Calculated properties

HSE gives Sr2ZrTiO6 [C2/m, No. 12] a lattice constant a of 9.787 Å, a lattice constant b of 5.662 Å, a lattice constant c of 5.686 Å, a density of 5.304 g/cm³, a mean distance to the nearest neighbour of 2.090 Å and a β of the conventional cell of 125.4 °.
HSE gives Cr5Si3 [I4/mcm, No. 140] a lattice constant a of 9.645 Å and a lattice constant c of 4.664 Å. Experimentally, it has a = 9.17, c = 4.636 Å (tetragonal, X-ray diffraction).
GGA-PBEsol predicts that CoMn3 [P4/nmm, No. 129] (remark: doubtful) has a lattice constant a of 2.436 Å, a lattice constant c of 13.85 Å, a density of 9.047 g/cm³ and a mean distance to the nearest neighbour of 2.417 Å.
GGA-PBEsol gives MnCr2Se4 [P-1] a lattice constant a of 3.572 Å, a lattice constant b of 6.234 Å and a lattice constant c of 6.783 Å.
GGA-PBEsol predicts that GdOCl [P4/nmm, No. 129] (uniaxial [001] strain of +3%) has a lattice constant a of 3.872 Å, a lattice constant c of 6.841 Å, a density of 6.758 g/cm³, a mean distance to the nearest neighbour of 2.525 Å, a shortest distance from Cl to its first shell of neighbours of 3.053 Å and a longest distance from Cl to its first shell of neighbours of 3.872 Å. Measurements on unstrained GdOCl (P4/nmm) find a = 3.95, c = 6.672 Å (powder X-ray diffraction).
r²SCAN gives MgPb3Sn2Se6 [P3m1, No. 156] a lattice constant a of 4.242 Å, a lattice constant c of 20.99 Å, a density of 6.890 g/cm³ and a mean distance to the nearest neighbour of 2.981 Å.
GGA-PBE predicts that monazite-type SrSeO4 has a lattice constant a of 6.961 Å, a lattice constant b of 7.474 Å and a lattice constant c of 8.761 Å. Measurements on SrSeO4 (P21/c) find b = 7.34 Å (single crystal, single-crystal X-ray diffraction, on the paper's own axes).
HSE gives MgB2GeO6 [R-3, No. 148] (2 GPa) a lattice constant a of 4.556 Å, a lattice constant c of 14.33 Å, a density of 4.149 g/cm³, a mean distance to the nearest neighbour of 1.497 Å, a shortest distance from O to its first shell of neighbours of 1.373 Å and a longest distance from O to its first shell of neighbours of 1.373 Å.